Calculated properties

According to r2SCAN+U fit to orders, LiFe2F7 in C2/c (transition: Néel) has a θCW (fit to energies of magnetic configurations) of -517 K, a spin-wave bandwidth from exchange constants fitted to magnetic orderings of 50 meV and a spin-wave velocity vsw from exchange constants fitted to different magnetic orders of 18.0 km s⁻¹.

According to r2SCAN+U+rVV10 fit to orders, Mn7S2Cl10 in P2/m (transition: Curie) has a θCW (fit to energies of magnetic configurations) of -76 K and a spin-wave bandwidth from exchange constants fitted to magnetic orderings of 25 meV.

According to r2SCAN+U fit to orders, Fe₃CrO₆ in #36 (transition: Curie) has a θCW (fit to energies of magnetic configurations) of -1076 K.

According to r2SCAN fit to orders, VO in #63 (transition: Néel) has a θCW (fit to energies of magnetic configurations) of -2658 K.

According to r2SCAN+rVV10 fit to orders, RbNiI₃ in #194 (transition: Néel) has a θCW (fit to energies of magnetic configurations) of -126 K.

According to r2SCAN+U fit to orders, layered LiCrO2 in R-3m (transition: Néel) has a θCW (fit to energies of magnetic configurations) of -278 K. In experiments on it, the Curie-Weiss temperature is -620 K (from the magnetic susceptibility).

At the r2SCAN+U fit to orders level, CoTiO₃ in #161 (transition: Néel) shows a θCW (fit to energies of magnetic configurations) of -37 K, a spin-wave bandwidth from exchange constants fitted to magnetic orderings of 8 meV and a spin-wave velocity vsw from exchange constants fitted to different magnetic orders of 2.7 km s⁻¹. In the lab, CoTiO3 (ilmenite, R-3) shows a Curie-Weiss temperature of -3 K (dc susceptibility).

According to r2SCAN+U+rVV10 fit to orders, CrVCl₄ in #15 (transition: Néel) has a θCW (fit to energies of magnetic configurations) of -187 K, a spin-wave bandwidth from exchange constants fitted to magnetic orderings of 89 meV and a spin-wave velocity vsw from exchange constants fitted to different magnetic orders of 6.5 km s⁻¹.